Calculated properties

Within r2SCAN+U, VSiO3 in R-3 is found to have a maximum local magnetic moment of 2.13 μ_B, a magnetisation μ_0M of 0.00 T and a lowest energy among non-FM spin configurations, referenced to FM of -340 meV per magnetic atom.
Within r2SCAN, Ba3 O5 V1 in P4/ncc, No. 130 (remark: the magnetic order is undecided) is found to have a maximum local magnetic moment of 0.70 μ_B, a magnetisation μ_0M of 0.00 T and a lowest energy among non-FM spin configurations, referenced to FM of 0.0 meV per magnetic atom.
LiTiS2 in R-3m was studied in r2SCAN (remark: the magnetic order is undecided), where its maximum local magnetic moment equals 0.77 μ_B, its magnetisation μ_0M equals 0.18 T, its spin polarization ratio at the Fermi energy (absolute value) equals 69 % and its lowest energy among non-FM spin configurations, referenced to FM equals 3.9 meV per magnetic atom.
Within r2SCAN, Si1 V1 Zr1 in P4/nmm, No. 129 (remark: the magnetic order is undecided) is found to have a maximum local magnetic moment of 0.33 μ_B, a magnetisation μ_0M of 0.00 T, a spin polarization ratio at the Fermi energy (absolute value) of 0.00 % and a lowest energy among non-FM spin configurations, referenced to FM of 0.0 meV per magnetic atom.
Within r2SCAN, Cr1 In1 S3 in R3c, No. 161 (remark: the magnetic order is undecided) is found to have a maximum local magnetic moment of 2.77 μ_B, a magnetisation μ_0M of 0.36 T and a lowest energy among non-FM spin configurations, referenced to FM of 1 meV per magnetic atom.
FeCu in P4/mmm was studied in r2SCAN, where its maximum local magnetic moment equals 2.94 μ_B, its magnetisation μ_0M equals 1.43 T, its spin polarization ratio at the Fermi energy (absolute value) equals 53 % and its lowest energy among non-FM spin configurations, referenced to FM equals 74 meV per magnetic atom. Experiment gives Fe0.5Cu0.5 (alloy, Fm-3m) an ordered moment of 2.35 μB (for Fe, low-temperature saturation magnetization). Experiment gives FeCu (alloy, Fm-3m) a saturation moment per atom of 1.162 μB (0 K, saturation magnetization).
Within HSE06, VO (vanadium(II) oxide) in P6_3/mmc, No. 194 is found to have a maximum local magnetic moment of 2.10 μ_B and a magnetisation μ_0M of 0.00 T.
Within r2SCAN+U, F1 Mn1 O1 in Pmn2_1, No. 31 is found to have a maximum local magnetic moment of 3.45 μ_B, a magnetisation μ_0M of 1.41 T and a spin polarization ratio at the Fermi energy (absolute value) of 100 %.
Within r2SCAN+rVV10, Os1 Ru1 Ta2 in Fm-3m, No. 225 (remark: the magnetic order is undecided) is found to have a maximum local magnetic moment of 0.74 μ_B, a magnetisation μ_0M of 0.18 T, a spin polarization ratio at the Fermi energy (absolute value) of 42 % and a lowest energy among non-FM spin configurations, referenced to FM of 9.2 meV per magnetic atom.
MnNiAl2 in P-3m1 was studied in r2SCAN, where its maximum local magnetic moment equals 3.34 μ_B, its magnetisation μ_0M equals 0.00 T, its spin polarization ratio at the Fermi energy (absolute value) equals 0.00 % and its lowest energy among non-FM spin configurations, referenced to FM equals -142 meV per magnetic atom. As measured, Ni0.5Mn0.5Al (alloy, Pm-3m) has a saturation moment per atom of 0.385 μB (4 K, vibrating sample magnetometry).
K1 Te3 V3 in P-1, No. 2 was studied in r2SCAN+rVV10, where its maximum local magnetic moment equals 1.75 μ_B, its magnetisation μ_0M equals 0.00 T and its lowest energy among non-FM spin configurations, referenced to FM equals -194 meV per magnetic atom.
La3 O1 in I4/mmm, No. 139 was studied in r2SCAN, where its maximum local magnetic moment equals 0.18 μ_B, its magnetisation μ_0M equals 0.00 T, its spin polarization ratio at the Fermi energy (absolute value) equals 0.00 % and its lowest energy among non-FM spin configurations, referenced to FM equals -43 meV per magnetic atom.
Within r2SCAN+U, FeAlTiO5 in C2/m is found to have a maximum local magnetic moment of 3.81 μ_B, a magnetisation μ_0M of 0.00 T and a lowest energy among non-FM spin configurations, referenced to FM of -58 meV per magnetic atom.
Within r2SCAN, Fe1 Mn7 in Im-3m, No. 229 is found to have a maximum local magnetic moment of 3.61 μ_B, a magnetisation μ_0M of 0.52 T and a spin polarization ratio at the Fermi energy (absolute value) of 32 %.
Sr2CoPdO4 in I4/mmm was studied in r2SCAN+U, where its maximum local magnetic moment equals 2.43 μ_B, its magnetisation μ_0M equals 0.00 T and its lowest energy among non-FM spin configurations, referenced to FM equals -33 meV per magnetic atom.
Within r2SCAN, Ag1 Cr1 Ir2 in P4/mmm, No. 123 is found to have a maximum local magnetic moment of 2.86 μ_B, a magnetisation μ_0M of 0.16 T and a lowest energy among non-FM spin configurations, referenced to FM of -140 meV per magnetic atom.
Within r2SCAN+U, CuMoO4 in P-1 is found to have a maximum local magnetic moment of 0.72 μ_B, a magnetisation μ_0M of 0.00 T and a lowest energy among non-FM spin configurations, referenced to FM of -2 meV per magnetic atom.
Within r2SCAN, Dy1 Ni4 Th1 in Pmmm, No. 47 (remark: 4f moments left out; the magnetic order is undecided) is found to have a maximum local magnetic moment of 0.26 μ_B, a magnetisation μ_0M of 0.00 T, a spin polarization ratio at the Fermi energy (absolute value) of 0.00 % and a lowest energy among non-FM spin configurations, referenced to FM of -2 meV per magnetic atom.
N2 Ni1 W1 in P6_3/mmc, No. 194 was studied in r2SCAN, where its maximum local magnetic moment equals 1.37 μ_B, its magnetisation μ_0M equals 0.00 T, its spin polarization ratio at the Fermi energy (absolute value) equals 0.00 % and its lowest energy among non-FM spin configurations, referenced to FM equals -94 meV per magnetic atom.
Nb1 Re1 Ti2 in Fm-3m, No. 225 was studied in r2SCAN, where its maximum local magnetic moment equals 0.57 μ_B, its magnetisation μ_0M equals 0.00 T, its spin polarization ratio at the Fermi energy (absolute value) equals 0.00 % and its lowest energy among non-FM spin configurations, referenced to FM equals -5 meV per magnetic atom.
Within r2SCAN, Nb1 Ni12 Sb3 in P4/mmm, No. 123 (remark: the magnetic order is undecided) is found to have a maximum local magnetic moment of 0.25 μ_B, a magnetisation μ_0M of 0.00 T, a spin polarization ratio at the Fermi energy (absolute value) of 0.00 % and a lowest energy among non-FM spin configurations, referenced to FM of 0.0 meV per magnetic atom.
Within r2SCAN, Al1 Mn1 Ni6 in P4/mmm, No. 123 is found to have a maximum local magnetic moment of 3.51 μ_B, a magnetisation μ_0M of 0.84 T, a spin polarization ratio at the Fermi energy (absolute value) of 25 % and a lowest energy among non-FM spin configurations, referenced to FM of 40 meV per magnetic atom. In experiments on Mn0.5Al0.5Ni3 (alloy, Pm-3m), the saturation moment per atom is 0.465 μB (Spontaneous magnetisation extrapolated to 0 K).
Within r2SCAN, C8 Ti1 in P6/mmm, No. 191 is found to have a maximum local magnetic moment of 1.11 μ_B, a magnetisation μ_0M of 0.00 T, a spin polarization ratio at the Fermi energy (absolute value) of 0.00 % and a lowest energy among non-FM spin configurations, referenced to FM of -26 meV per magnetic atom.
V5Co in Cmmm was studied in r2SCAN, where its maximum local magnetic moment equals 1.20 μ_B, its magnetisation μ_0M equals 0.04 T, its spin polarization ratio at the Fermi energy (absolute value) equals 27 % and its lowest energy among non-FM spin configurations, referenced to FM equals 30 meV per magnetic atom.
Within r2SCAN, Sc23MoSe24S24 in P1 (remark: the magnetic order is undecided) is found to have a maximum local magnetic moment of 1.91 μ_B, a magnetisation μ_0M of 0.02 T and a lowest energy among non-FM spin configurations, referenced to FM of 0.0 meV per magnetic atom.
Within r2SCAN+U, Ti3O5 in Cmcm is found to have a maximum local magnetic moment of 0.69 μ_B, a magnetisation μ_0M of 0.00 T and a lowest energy among non-FM spin configurations, referenced to FM of -3 meV per magnetic atom.
Gd2Mo3O12 (gadolinium molybdate) in Pba2, No. 32 was studied in r2SCAN+U (remark: the magnetic order is undecided), where its maximum local magnetic moment equals 6.86 μ_B, its magnetisation μ_0M equals 0.00 T and its lowest energy among non-FM spin configurations, referenced to FM equals 0.0 meV per magnetic atom.
NdCo2AsN in Cmcm was studied in r2SCAN (remark: 4f moments left out), where its maximum local magnetic moment equals 1.23 μ_B, its magnetisation μ_0M equals 0.00 T, its spin polarization ratio at the Fermi energy (absolute value) equals 0.00 % and its lowest energy among non-FM spin configurations, referenced to FM equals -12 meV per magnetic atom.
Cr4 Ge1 O32 P8 Sn3 in Cm, No. 8 was studied in r2SCAN+U, where its maximum local magnetic moment equals 3.10 μ_B, its magnetisation μ_0M equals 0.00 T and its lowest energy among non-FM spin configurations, referenced to FM equals -2 meV per magnetic atom.
Within r2SCAN+U, Ba1 F6 Mg1 V1 in Cccm, No. 66 is found to have a maximum local magnetic moment of 2.26 μ_B, a magnetisation μ_0M of 0.00 T and a lowest energy among non-FM spin configurations, referenced to FM of -36 meV per magnetic atom.
O6 Sc3 Ti1 in P2_1/m, No. 11 was studied in r2SCAN, where its maximum local magnetic moment equals 0.61 μ_B, its magnetisation μ_0M equals 0.00 T and its lowest energy among non-FM spin configurations, referenced to FM equals -88 meV per magnetic atom.
Fe3 Ge1 Zr2 in P6_3/mmc, No. 194 was studied in r2SCAN, where its maximum local magnetic moment equals 2.34 μ_B, its magnetisation μ_0M equals 0.59 T, its spin polarization ratio at the Fermi energy (absolute value) equals 29 % and its lowest energy among non-FM spin configurations, referenced to FM equals 9 meV per magnetic atom.